Calculated properties

When Mg3SeO6 in R-3, no. 148 is calculated with hybrid DFT (HSE06), the calculated direct gap E_g^dir is 4.89 eV and the calculated band gap with SOC is 4.61 eV.
We ran r2SCAN, corrected for spin-orbit coupling on Ni3Sn4 in C2/m, no. 12 and found that its enthalpy of formation is -0.17 eV per atom. Measurements on it find a formation enthalpy of -168 kJ/mol, or -0.249 eV/atom (298 K).
We ran r2SCAN+rVV10 on Sr2LaNpP4 in P2/m, no. 10 and found that its magnetic moment is 0.00 Bohr magnetons per atom.
When CaSiP2 in P41212, no. 92 (at T = 300 K) is calculated with DFT (r2SCAN), the frequency below which phonons contribute 50% of κ_L in 100 nm grains is 68 cm-1 and the frequency below which phonons contribute 90% of κ_L in 100 nm grains is 211 cm-1.
We ran DFT (r2SCAN) on Cu2Mg11O13 in C2/m, no. 12 and found that its one-dimensional rms displacement of Cu atoms at 298 K is 0.066 Å, its one-dimensional rms displacement of Mg atoms at 298 K is 0.065 Å and its one-dimensional rms displacement of O atoms at 298 K is 0.066 Å.
We ran GW (G0W0@r2SCAN) on Ta3NbO10 in Cm (+0.8% biaxial strain in the (001) plane) and found that its calculated energy band gap is 3.17 eV.
When NaMgPSO3·9H2O in P21, no. 4 is calculated with hybrid DFT (HSE06), the calculated energy band gap is 5.68 eV.
We ran rSCAN on VMoIr10 in Imm2, no. 44 (remark: doubtful: it includes the strain energy of another functional's geometry) and found that its enthalpy of formation is -0.25 eV per atom.
We ran DFT (PBEsol) on CsRbTe in F-43m and found that its lowest zone-centre optic mode frequency (negative when imaginary) is 61.95 cm-1, its ⟨ε_∞⟩ is 3.589, its directionally averaged long-wavelength refractive index is 1.895 and its birefringence (n_e − n_o) is 0.000.
When Cs2MgH4 in I4/mmm, no. 139 is calculated with DFT (r2SCAN), the average on-site force constant of Cs is 39 N/m, the average on-site force constant of Mg is 88 N/m and the average on-site force constant of H is 37 N/m.
We ran hybrid DFT (HSE06) on Sr4Ni3O10 in Pbca, no. 61 and found that its calculated energy band gap is 2.22 eV.
We ran hybrid DFT (HSE06) on electrons trapped by the film itself in melt-quenched amorphous O0.6Sr0.2Ti0.2 (remark: this method failed its lab check; a learned potential made the glass) and found that its σ[ε(0/-1)] over sites, level referenced to the VBM is 0.15 eV and its σ[ε(0/-2)] over sites, level referenced to the VBM is 0.14 eV.
We ran r2SCAN+rVV10 on CaCd2Sb2 in P-3m1, no. 164 and found that its rms thermal displacement of Ca atoms parallel to c at 298 K is 0.122 Å, its u_rms,⊥c(Ca, 298 K) is 0.131 Å, its rms thermal displacement of Cd atoms parallel to c at 298 K is 0.141 Å, its u_rms,⊥c(Cd, 298 K) is 0.129 Å, its rms thermal displacement of Sb atoms parallel to c at 298 K is 0.117 Å and its u_rms,⊥c(Sb, 298 K) is 0.115 Å.
When an In_Ga center (site 3 of 3) in Ga5AlN5As in P3, no. 143 (20% In doping) is calculated with hybrid DFT (HSE06), the calculated widest band gap in the vicinity of the Fermi level is 2.150 eV and the calculated HOMO-LUMO gap is 2.150 eV.
When K5TeO6 in C2/m is calculated with DFT (r2SCAN), the principal EFG component V_zz at the Te site is -0.59 ×10²¹ V/m² and the Te quadrupolar asymmetry parameter η_Q is 0.50.
We ran DFT (r2SCAN) on Sn3STe2 in Cm, no. 8 (remark: doubtful) and found that its CBM effective mass is 0.15 m_e.
When Im-3m K (110) on a P63/mmc V2AlC (0001) substrate, coincidence cell 2 is calculated with r2SCAN+rVV10, the work per unit area to separate the interface into two free surfaces is 1.10 J m⁻², the d_min (film–substrate) is 3.18 Å and the ΔΦ (K relative to V2AlC) is -2.48 eV.
When HfGeSe(001) surface in P4/nmm, no. 129 (outermost layer Se, subsurface Hf) is calculated with DFT (r2SCAN), the surface energy per unit area is 0.27 J m⁻².
We ran DFT (r2SCAN) on PuB4O8 in C2/c, no. 15 and found that its magnetic polarization J is 0.42 T.
When GdY15O24 in C2 (at 600 K) is calculated with DFT (r2SCAN), the lattice thermal conductivity (k_L) is 5.5 W/m·K, the isotopically pure lattice thermal conductivity is 5.5 W/m·K, the lattice thermal conductivity at a grain size of 100 nm is 3.7 W/m·K, the phonon thermal diffusivity is 2.1 mm²/s, the ρc_v is 2.61 MJ/(m³ K) and the heat-capacity-weighted anharmonic linewidth-to-frequency ratio in percent is 3.0.
When Sr6Nb2O11 in P1 is calculated with DFT (r2SCAN), the B/G is 2.01, the v_l is 5.72 km/s, the v_t is 3.13 km/s, the average speed of sound is 3.49 km/s, the Debye characteristic temperature is 417 K and the minimum lattice thermal conductivity is 1.1 W/m·K.
We ran vdW-DF2 on α-SrAl2O4 and found that its lattice parameter along the a axis is 5.268 Å, its lattice parameter b is 8.999 Å, its cell parameter along the c axis is 8.596 Å and its lattice angle β is 93.51 degrees. In experiments on it, a = 8.447, b = 8.816, c = 5.163 Å (diffraction, on the paper's own axes).
When artroeite (PbAl(OH)2F3) is calculated with r2SCAN+rVV10, the occupation n_6s per Pb atom is 1.9, the occupied Pb 6s band center relative to the valence band maximum is -4.59 eV, the occupation n_6p per Pb atom is 0.8, the occupied Pb 6p band center relative to the valence band maximum is -3.06 eV, the occupation n_3p per Al atom is 0.6 and the occupied Al 3p band center relative to the valence band maximum is -4.71 eV.
We ran DFT (r2SCAN) on CaMnOS in P63mc, no. 186 and found that its d_NN(Mn–O) is 1.93 Å, its d_NN(Ca–O) is 2.30 Å and its d_NN(Mn–S) is 2.41 Å.
We ran BEEF-vdW on Y2Ru3CoSi4 in P-4m2, no. 115 and found that its density of states within about 0.4 eV of the Fermi energy is 0.523 states/eV per atom.
We ran r2SCAN+rVV10 on Sn(SO4)2·2H2O in P21/c, no. 14 and found that its principal EFG component V_zz at the Sn site is 3.58 ×10²¹ V/m², its Sn quadrupolar asymmetry parameter η_Q is 0.87, its principal EFG component V_zz at the S site is -4.49 ×10²¹ V/m², its S quadrupolar asymmetry parameter η_Q is 0.64, its modulus of the sulfur nuclear quadrupole coupling e²Qq/h is 7.53 MHz and its S NQR frequency ν_NQR (highest line) is 4.01 MHz.
When Tl2US2F2 in C2/m is calculated with r2SCAN+rVV10, the abs(m_spin) on U (SOC) is 1.43 Bohr magnetons and the net spin moment with SOC is 1.86 μB per formula unit.
We ran rMS-RPBEl on PbTe2 in I4/mcm, no. 140 and found that its average volume per atom is 33.6 A^3/atom.
When inverse spinel MgGa2O4 in Imma is calculated with DFT (r2SCAN), the convex hull distance ΔE_hull is 6 meV per atom, the cohesive energy per atom is 5.07 eV per atom and the mass per unit volume is 5.35 g/cm³. In the lab, MgGa2O4 (spinel, Fd-3m) shows a density of 5.317 g/cm³ (single crystal, X-ray density).
We ran r2SCAN+rVV10 on amorphous Si70P30 oxide (remark: a learned potential made the glass) and found that its mass density ρ_m is 2.387 g/cm³, its Young's modulus of elasticity is 65.573 GPa, its ⟨CN_cation⟩ is 4.051, its mean bond distance is 1.601 Å and its ΔE_f is -2.720 eV per atom.
When Sc2Ru3Pt in R-3m, no. 166 is calculated with hybrid DFT (HSE06), the lowest zone-centre optic mode frequency (negative when imaginary) is 82.14 cm-1.
We ran DFT (r2SCAN) on a self-trapped hole in Ag2Ga2Se3S in C2 (remark: no self-trapped carrier was found) and found that its E_trap is 0.00 eV.